Crystal & Symmetry & Case & experiment & Theory & Remark & Result \\
\hline
Janus SnSSe & - & neutral sulfur vacancy (VS), supercell size: 27 atoms, reference: pure elements & - & optB88-vdW & doubtful: it includes the strain energy of another functional's geometry & formation energy 1.68 eV \\
SnS$_2$ & R$\bar{3}$m, no. 166 & negative charge carriers (e⁻) & - & r2SCAN + spin-orbit coupling & - & Seebeck coefficient at 300 K (doping 1e+18 per cm³) -546 μV/K; Seebeck coefficient at 300 K (doping 1e+19 per cm³) -349 μV/K; Seebeck coefficient at 300 K (doping 1e+20 per cm³) -165 μV/K; Seebeck coefficient at 300 K (doping 1e+21 per cm³) -49 μV/K \\
Ni$_3$Cu$_2$ & R$\bar{3}$m, no. 166 & - & - & r²SCAN & - & absorption of a small sphere in water (400 to 700 nm) 17 μm²/μm³; absorption of a small sphere in water (700 to 1350 nm) 3.9 μm²/μm³ \\
ScInSe$_2$ & Cm, no. 8 & - & - & GGA-PBEsol & - & lattice constant a 6.625 Å; lattice constant b 3.825 Å; lattice constant c 7.973 Å; density 5.436 g/cm³; mean distance to the nearest neighbour 2.812 Å; mean distance from Sc to its 6 nearest neighbours 2.694 Å \\
ScAuGe & P6$_3$mc, no. 186 & inner-shell 4f electrons of Au atoms, reference: gold, in space group 225 & - & r²SCAN & - & binding energy from the Fermi level 85.75 eV; binding energy shift 1.75 eV; initial state part of the shift 1.70 eV; screening part of the shift 0.05 eV \\
LiCaIrH$_6$ & F$\bar{4}$3m, no. 216 & - & - & GGA-PBEsol & - & lowest optical phonon at the zone centre (negative if imaginary) 168.9 cm⁻¹; mean electronic relative permittivity 4.371; long-wavelength refractive index (mean over directions) 2.091; birefringence (extraordinary less ordinary index) 0.000 \\
HfZrNb$_2$N$_4$ & P3m1, no. 156 & tungsten atom occupying a niobium lattice site (WNb) (site 1 of 2), sublattice concentration 1/8 & - & r²SCAN & - & density of states within about 0.4 eV of the Fermi level 0.246 states/eV per atom \\
IrGe & Pnma, no. 62 & - & formation enthalpy -66.2 kJ/mol (by direct synthesis calorimetry) & GGA-PBEsol & - & formation energy -0.34 eV/atom \\